First-principles data

Q: What does r2SCAN with HSE06 band edges give for antimony substituting for tin (SbSn) in BeSnAsP (space group I2<sub>1</sub>2<sub>1</sub>2<sub>1</sub>) (under the most favorable growth conditions for the defect) (remark: further charges may be stable)?
A: The formation energy with Fermi level in mid gap is 1.20 eV.

Task: estimate the r²SCAN result for Sr<sub>2</sub>Pd<sub>2</sub>Al (space group C2/c).
Answer: reflectance (450 nm) 49 %, reflectance (550 nm) 63 %, reflectance (633 nm) 65 % and reflectance (650 nm) 65 %

Q: What does r2SCAN+rVV10 with HSE06 band edges give for N on Se's site in Rb2AgAs3Se6 (space group P21/c) (site 4e at 0.22 0.11 0.92) (remark: further charges may be stable)?
A: The unpaired electrons (charge 0) is 1 and the unpaired electrons (charge -1) is 0.00.

Task: estimate the r2SCAN+D3(BJ) result for a sheet of HfSn2Se6 (space group P-31m) (1 layer).
Answer: cleavage energy 0.29 J/m²

Task: estimate the r²SCAN result for CeV<sub>2</sub>Al<sub>20</sub> (space group Fd-3m).
Answer: elastic constant (C11) 187 GPa, elastic constant (C12) 59.5 GPa and elastic constant (C44) 79.1 GPa

Q: What does HSE give for SrNi<sub>2</sub>Al (space group R-3m)?
A: The formation energy is -0.33 eV per atom.

Q: What does r2SCAN+rVV10 give for C<sub>9</sub>H<sub>8</sub>F<sub>7</sub>NSi (space group P-1)?
A: The electron density of states mass is 6.7 m_e, the effective density of conduction states at 300 K is 4.3e+20 per cm³, the distance to the next conduction band is 0.01 eV, the hole mass is 19 m_e, the hole density of states mass is 9.9 m_e and the effective density of valence states at 300 K is 7.8e+20 per cm³.

Task: estimate the r²SCAN result for La<sub>5</sub>InS<sub>8</sub> (space group I-4).
Answer: largest shear thickness coupling k2 7.2 %, largest clamped film e31f 1.01 C/m² and largest harvesting figure 3.8 GPa

Task: estimate the AFQMC on cohesion (with the RPA's size correction) result for ordered Mg<sub>0.5</sub>Cd<sub>0.5</sub>O (space group R-3m).
Answer: cohesive energy by AFQMC 4.13 eV per atom and share of the cohesive energy that comes from correlation 40 %

Q: What does r²SCAN give for huntite-type YGa3(BO3)4 (space group R32)?
A: The formation energy is -2.60 eV per atom.

Q: What does r2SCAN+rVV10 give for Y<sub>4</sub>Ru<sub>3</sub>In (space group P4/mmm) (in the Sc<sub>4</sub>Ru<sub>3</sub>In lattice)?
A: The density of states within about 0.2 eV of the Fermi level is 0.489 states/eV per atom.

Q: What does r2SCAN+rVV10 give for ordered MnTe<sub>0.5</sub>Se<sub>1.5</sub> (space group Pm)?
A: The magnetisation is 0.53 T and the spin polarisation at Fermi level is 72 %.

Task: estimate the r2SCAN shifted to the HSE06 gap result for HfF<sub>4</sub> (space group I4<sub>1</sub>/amd).
Answer: refractive index at 589 nm (across c) 1.61 and refractive index at 589 nm (along c) 1.58

Task: estimate the the study of a defect (r2SCAN, against HSE06's band edges) result for sulfur substituting for nitrogen (SN) in MoN<sub>2</sub> (space group P-6m2).
Answer: defect's formation energy in mid-gap, under the growth that favours it 3.05 eV

Task: estimate the r²SCAN result for φ-Mn<sub>3</sub>Al<sub>10</sub>.
Answer: rms displacement along one axis at 298 K (Mn) 0.064 Å and rms displacement along one axis at 298 K (Al) 0.081 Å

Q: What does r²SCAN give for Zr<sub>5</sub>Bi<sub>3</sub> (space group P6<sub>3</sub>/mcm)?
A: The nearest neighbours (Zr–Zr) is 2.93 Å and the nearest neighbours (Zr–Bi) is 2.95 Å.

Q: What does r²SCAN give for V<sub>6</sub>MnFe (space group P4/mmm)?
A: The magnetic moment is 0.27 μB per atom.

Task: estimate the HSE result for CaYO(BO<sub>3</sub>) (space group Pnma).
Answer: computed least direct gap 6.11 eV

Task: estimate the r²SCAN result for SrAuZn<sub>2</sub>Ga (space group Imm2).
Answer: electrons per atom (filled shells, Ga 4p) 3.2 and band centre from the Fermi level (filled shells, Ga 4p) -2.50 eV

Q: What does r²SCAN give for ordered Ge<sub>0.8</sub>Si<sub>0.2</sub>(101) surface (space group I4<sub>1</sub>/amd) (H-terminated 11.8 Å slab)?
A: The surface energy relative to the bulk and H2 molecules is 0.298 J/m².

Task: estimate the r²SCAN result for ScNiRhAl (space group F-43m).
Answer: wavelength (dip in reflectance) 600 nm and reflectance (dip in reflectance) 35 %

Q: What does MACE-MPA-0+D3(BJ) (machine-learned potential) give for C2H7N3O2 (space group P-1) (-1.2% biaxial strain in the (010) plane)?
A: The volume is 8.5 Å³ per atom.
In the lab, unstrained C2H7N3O2 (P-1) shows a volume of 7.98 Å³/atom (293 K, diffraction).

Q: What does r²SCAN give for a neutral Ti vacancy in brookite TiO2 (space group Pbca) (Ti-rich)?
A: The change of net moment is 0.0 μB.

Q: What does r²SCAN give for CaAl<sub>4</sub> (space group I4/mmm)?
A: The plasma energy (a) is 5.3 eV and the plasma energy (c) is 2.9 eV.